Simulation summary

Nb₄FeRu₃Sb₄ [P-43m] by DFT-PBEsol → Hill shear modulus 74.20 GPa, modulus of elasticity (Hill average) 196.4 GPa, highest zone-center phonon frequency of the computed cell 279.0 cm⁻¹, alloy formation enthalpy from the F-43m parent compounds NbFeSb and NbRuSb 10.43 meV/atom, Poisson's ratio (Voigt–Reuss–Hill average) 0.323, aggregate compressional wave velocity VP 5.601 km s⁻¹
Na₃VSe₄ [I-43m] by DFT-PBEsol → c44 0.85 GPa, Poisson's ratio (Voigt–Reuss–Hill average) 0.426
W₃ReSiAs₅ [Cm] by DFT (r2SCAN) → ρ_calc 11.19 g/cm3, cohesive energy per atom 5.17 eV/atom, DOS at EF 0.283 per eV per atom
fluorite-type CoSi2 [Fm-3m], +0.75% uniaxial strain along [001] by PET-MAD-S 1.6 (machine-learned potential) (remark: without LO-TO splitting) → highest optical phonon frequency at Γ 310 cm⁻¹
LiNiAsO₄ [Imma] by r2SCAN+U → ρ_calc 5.03 g/cm3
Ti₂CGe MAX phase [P6₃/mmc], +1.5% strain applied along the [0001] axis by DFT-PBEsol → elastic strain energy 2.170 meV/atom, σ (uniaxial, tension positive) 3.692 GPa
RhGa₃ [Pm-3m] by DFT (r2SCAN) → ρ_calc 8.819 g/cm3, mean nearest-neighbour distance 2.749 Å, a-axis length 3.888 Å, average nearest-neighbor distance at the 12-coordinate Ga site 2.749 Å
Hg2PBr [R3m], sheet, 1 layer by PBE+D4 → energy of cleavage 0.29 J/m2
Ca₂Ni₃Ga [R-3m] by DFT (r2SCAN) → total magnetic moment per atom 0.00 μB per atom
ordered AuAl₁.₂₅Ga₀.₇₅ [P-42m] by r2SCAN+SOC → mean density of states in a window of roughly ±0.4 eV centred on EF 0.329 states/eV per atom
Sr2Sn [Pnma] by r2SCAN+rVV10 → ρ_calc 4.33 g/cm3, formation energy with respect to competing phases -68 meV/atom, cohesive energy per atom 3.22 eV/atom; vs observed: density 4.29 g/cm³ (NiSiTi type, X-ray diffraction)
perovskite-type LuRh₃B by DFT (r2SCAN) → V/N 14.2 Å^3/atom; vs observed: volume 13.99 Å³/atom (diffraction)
Cr₄SiB₄ [Immm] by DFT-PBE → total magnetic moment per atom 0.00 μB per atom
Ca₃As₂P [P-62m] by r2SCAN+rVV10 → calculated minimum direct energy gap 1.34 eV
Mg2GeO4 [P4122], temperature: 300, bands: hse06, carriers: electrons, doping: 19 by strained cells' levels (r2SCAN, without spin-orbit coupling) → electron deformation potential 6.7 eV
hcp rhenium [P6₃/mmc], ε_biax = +1.5% in the (10-10) plane by PET-MAD-S 1.6 (machine-learned potential) (remark: without LO-TO splitting) → highest optical phonon frequency at Γ 118 cm⁻¹